[LAK] chalcopyrite CdSiAs2 (I-42d): average volume per atom = 25.1 Å^3/atom
[r2SCAN+rVV10] Mg2SCl2 (P-3m1): average volume per atom = 20.3 Å^3/atom
[r2SCAN+rVV10] titanium selenide TiSe5 (Cmcm, orthorhombic): average volume per atom = 24.4 Å^3/atom
[r2SCAN] Ba2CaRhO6 (Fm-3m): average volume per atom = 14.5 Å^3/atom
[GFN1-xTB (tight binding)] tungstenite (WS2) (P6_3/mmc, hexagonal), (0001) biaxial strain, ε = +2% (remark: doubtful: it relaxed to a cell whose proportions differ from the given one's by over 8%): average volume per atom = 17.6 Å^3/atom; vs measured: unstrained WS2 (P63/mmc): volume 17.68 Å³/atom (diffraction)
[r2SCAN] inverse Heusler Ti2CoGe: average volume per atom = 14.0 Å^3/atom
[r2SCAN] calcium nitride CaN2 (I4/mmm, tetragonal): average volume per atom = 12.9 Å^3/atom
[HISS] scandium manganese niobium oxide Sc2MnNbO7 (Cm, monoclinic): average volume per atom = 13.4 Å^3/atom
[r2SCAN+rVV10] hafnium tungsten selenide HfWSe4 (P2/m, monoclinic): average volume per atom = 22.4 Å^3/atom
[HSE06] barium zinc germanide Ba2Zn2Ge (C2/c, monoclinic): average volume per atom = 29.7 Å^3/atom
[r2SCAN] lanthanum manganese rhodium silicide LaMnRhSi2 (I-4m2, tetragonal): average volume per atom = 17.8 Å^3/atom
[r2SCAN] Y3TaPd12 intermetallic (P4/mmm, tetragonal): average volume per atom = 16.6 Å^3/atom
[PBEsol] Ta3Cu2 (I4/mmm): average volume per atom = 15.3 Å^3/atom
[PET-OMAD-S (machine-learned potential)] BaCaAu2AsP (C2/m, monoclinic): average volume per atom = 23.3 Å^3/atom
[r2SCAN] CaLaNi2 (Amm2): average volume per atom = 22.3 Å^3/atom
[HSE06+D3] K3BiTe3 (P213): average volume per atom = 35.7 Å^3/atom; vs measured: volume 39.82 Å³/atom (diffraction)
[LDA] ordered GeS0.5Te0.5 (Cm, monoclinic): average volume per atom = 22.3 Å^3/atom
[r2SCAN] chromium molybdenum silicide Cr3Mo3Si2 (R-3, rhombohedral), -1% axial strain in the [1-100] direction: average volume per atom = 12.9 Å^3/atom
[LDA] Sr2Rh intermetallic (Fm-3m, cubic): average volume per atom = 29.2 Å^3/atom
[M06-SX] B3 BeS, -2% axial strain in the [001] direction: average volume per atom = 14.1 Å^3/atom
[HSE06] wurtzite ZnTe (P63mc), -0.8% biaxial strain in the (10-10) plane: average volume per atom = 28.7 Å^3/atom; vs measured: unstrained ZnTe (P63mc): volume 27.59 Å³/atom (diffraction)
[PET-OMat-S (machine-learned potential)] BaSrWMoO8 (I-4, tetragonal): average volume per atom = 16.4 Å^3/atom
[r2SCAN] Ca2NiGa7 intermetallic (P-4m2, tetragonal): average volume per atom = 18.7 Å^3/atom
[r2SCAN] molybdenum iridium silicide Mo2IrSi3 (P4/mmm, tetragonal), (110) biaxial strain, ε = +2%: average volume per atom = 13.8 Å^3/atom